First-principles data

[r²SCAN+U] Mg3V4(PO4)6 (P-1): calculated bandgap = 1.69 eV
[DFT-r2SCAN] Ti3Ni2Pd2Sb4 (Pm, monoclinic): bulk modulus K = 115 GPa
[DFT-PBEsol] ScPdSi (Pnma): atomic volume = 16.1 Å³/atom
[r²SCAN+U] V2O3F (Cmcm, orthorhombic): occupation n_3d per V atom = 3.0, occupied V 3d band centre relative to the VBM = -2.91 eV, occupation n_2p per O atom = 4.9, occupied O 2p band centre relative to the VBM = -4.11 eV, occupation n_2p per F atom = 5.6, occupied F 2p band centre relative to the VBM = -5.64 eV
[r²SCAN+U] Rb2PbCoO4 (I-4): Vzz at the Pb nucleus = 10.1 ×10²¹ V/m², EFG asymmetry (Pb) = 0.00, Vzz at the Co nucleus = 6.10 ×10²¹ V/m², EFG asymmetry (Co) = 0.00, Co quadrupolar coupling constant CQ (absolute value) = 62.0 MHz, highest Co NQR frequency = 13.3 MHz
[DFT-r2SCAN] MnAg3Zn12 (P4/mmm): Vzz at the Mn nucleus = 0.85 ×10²¹ V/m², EFG asymmetry (Mn) = 0.00, Mn quadrupolar coupling constant CQ (absolute value) = 6.77 MHz, highest Mn NQR frequency = 2.03 MHz
[DFT-r2SCAN] Cu3Zn (I4/mmm, tetragonal): Cu–Cu nearest-neighbor distance = 2.56 Å, nearest-neighbour Cu–Zn distance = 2.56 Å
[DFT-HSE06] Na3Cr3TiO8 (R-3m, rhombohedral): max. abs. magnetic moment per Cr atom (within atomic spheres) = 2.47 Bohr magnetons
[DFT-HSE06] KYS2 (R-3m, rhombohedral): calculated direct gap Eg^dir = 4.06 eV, calculated band gap including spin-orbit coupling = 3.24 eV [expt.: KYS2 (R-3m): band gap = 4.01 eV (doped, band edge in photoluminescence excitation)]
[DFT-r2SCAN] Ba3MgGe2O8 (P-3m1, trigonal): occupation n_5p per Ba atom = 5.9, occupied Ba 5p band centre relative to the VBM = -10.23 eV, occupation n_4s per Ge atom = 0.5, occupied Ge 4s band centre relative to the VBM = -6.16 eV, occupation n_4p per Ge atom = 1.0, occupied Ge 4p band centre relative to the VBM = -3.20 eV
[DFT-r2SCAN] Sc2GaGe (Amm2): elastic constant C44 = 54.0 GPa, elastic constant C55 = 47.9 GPa, elastic constant C66 = 95.9 GPa
[PET-OMAD-S (machine-learned potential)] SrWO4 (strontium tungsten oxide) (P2/c, monoclinic) (remark: without LO-TO splitting): highest-frequency Γ mode without LO–TO splitting = 881 cm⁻¹ [expt.: SrWO4 (I41/a): highest zone-centre phonon = 921 cm⁻¹ (room-temperature Raman scattering)]
[DFT-r2SCAN] Sr3Zn3Ga8 (Immm, orthorhombic): colour parameter L* = 84, CIELAB red-green coordinate a* = -2, color parameter b* = -1, C* = 2
[DFT-r2SCAN] SrZn2Al (Cmcm, orthorhombic): maximum ρλ over the transport axes = 22.9 ×10⁻¹⁶ Ω m²
[r²SCAN+rVV10] C9H7FO2S (P-1, triclinic): me* = 6.40 m_0
[r²SCAN with HSE06 band edges] ordered Mg0.2Zn0.8S (P3m1, trigonal), lithium-for-zinc substitution, Wyckoff position 1a (0, 0, 0.8) (remark: further charges may be stable): no. of unpaired e⁻ (charge 0) = 1, no. of unpaired e⁻ (charge -1) = 0.00